Formula, Symmetry, System, Theory, Result, experimental value
PdTi3O, No. 221, -, r2SCAN, interband ε2 (0.5 eV) 60; interband ε2 (0.75 eV) 42; interband ε2 (1 eV) 35; interband ε2 (1.25 eV) 32; interband ε2 (1.5 eV) 31; interband ε2 (2 eV) 20, -
Nb4Sr5O15, No. 165, -, r2SCAN, volume 13.3 Å³/atom, "volume 13.30 Å³/atom (293 K, diffraction)"
FeSr2O3Br, No. 129, at 600 K, r²SCAN+U+rVV10, median free path (heat carriers) 9.9 nm; median speed (heat carriers) 2.6 km/s; median lifetime (heat carriers) 3.6 ps, -
Mo2V3Nb, No. 123, -, r2SCAN, reflectance (450 nm) 56 %; reflectance (550 nm) 61 %; reflectance (633 nm) 61 %; reflectance (650 nm) 61 %, -
Ag4Pd2Sr, No. 139, -, r2SCAN, unscreened plasma energy of free electrons 4.46 eV; least unscreened plasma energy over polarisations 3.84 eV; lowest plasmon 8.23 eV; plasmonic quality −ε1/ε2 at 633 nm 0.70; sunlight absorbed by an opaque piece 37 %; daylight through a 10 nm film 36 %, -
sodium tetrabromogallate, No. 62, -, r²SCAN and r²SCAN+rVV10, static dielectric constant 6.7, -
Bi4Ba8O3, No. 5, -, r²SCAN+rVV10, bulk modulus 19 GPa, -
vanadia, No. 62, -, r²SCAN+U+rVV10, calculated least direct gap 3.14 eV, "V2O5 (Pmmn): smallest direct gap 2.3 eV (powder, diffuse reflectance)"
Nb4Li2O11, No. 12, -, r²SCAN+rVV10, nearest neighbours (Nb–O) 1.76 Å; nearest neighbours (Li–O) 1.89 Å, -
lanthanum stannate pyrochlore, -, "Na dopant on a Sn site, 1 in 8", r2SCAN, substitution energy 7.49 eV, -
AgRh4Sc5, No. 123, -, r2SCAN, interband ε2 (0.5 eV) 90; interband ε2 (0.75 eV) 53; interband ε2 (1 eV) 34; interband ε2 (1.25 eV) 24; interband ε2 (1.5 eV) 16; interband ε2 (2 eV) 8.4, -
Ag2MgCl5, C2/m, -, r²SCAN+rVV10, colour CIELAB (L*) 39; colour CIELAB (a*) -2; colour CIELAB (b*) 14; colour CIELAB (C*) 14, -